Calculated properties

[a learned potential, on a structure that the potential relaxed and DFT didn't] NaGa2Ge2 (P-3m1): mean atomic volume of the structure optimised with a machine-learned potential and not with DFT = 22.14 Å3/atom, formation energy from a machine-learning potential on its own relaxed structure without DFT relaxation = -0.032 eV atom⁻¹, MLIP energy above competing phases (MLIP-relaxed structure, no DFT relaxation) = 101 meV/atom
[a learned potential, on a structure that the potential relaxed and DFT didn't] CsPt4Ge3 (P4/mmm): mean atomic volume of the structure optimised with a machine-learned potential and not with DFT = 21.09 Å3/atom, formation energy from a machine-learning potential on its own relaxed structure without DFT relaxation = -0.371 eV atom⁻¹, MLIP energy above competing phases (MLIP-relaxed structure, no DFT relaxation) = 23 meV/atom
[a learned potential, on a structure that the potential relaxed and DFT didn't] LaFeO3 (lanthanum iron oxide) (Cmcm): mean atomic volume of the structure optimised with a machine-learned potential and not with DFT = 15.07 Å3/atom, formation energy from a machine-learning potential on its own relaxed structure without DFT relaxation = -2.790 eV atom⁻¹, MLIP energy above competing phases (MLIP-relaxed structure, no DFT relaxation) = 85 meV/atom; vs experimental value: LaFeO3 (Pnma): volume = 12.14 Å³/atom (275 K, diffraction), formation enthalpy = -1374 kJ/mol, or -2.848 eV/atom (298 K)
[a learned potential, on a structure that the potential relaxed and DFT didn't] YScHfSe5 (Pnma): mean atomic volume of the structure optimised with a machine-learned potential and not with DFT = 25.73 Å3/atom, formation energy from a machine-learning potential on its own relaxed structure without DFT relaxation = -1.802 eV atom⁻¹, MLIP energy above competing phases (MLIP-relaxed structure, no DFT relaxation) = 76 meV/atom
[a learned potential, on a structure that the potential relaxed and DFT didn't] Ag5YF8 (I-4): mean atomic volume of the structure optimised with a machine-learned potential and not with DFT = 13.45 Å3/atom, formation energy from a machine-learning potential on its own relaxed structure without DFT relaxation = -2.016 eV atom⁻¹, MLIP energy above competing phases (MLIP-relaxed structure, no DFT relaxation) = 11 meV/atom
[a learned potential, on a structure that the potential relaxed and DFT didn't] Ca3LaC6 (P3m1): mean atomic volume of the structure optimised with a machine-learned potential and not with DFT = 22.11 Å3/atom, formation energy from a machine-learning potential on its own relaxed structure without DFT relaxation = -0.030 eV atom⁻¹, MLIP energy above competing phases (MLIP-relaxed structure, no DFT relaxation) = 223 meV/atom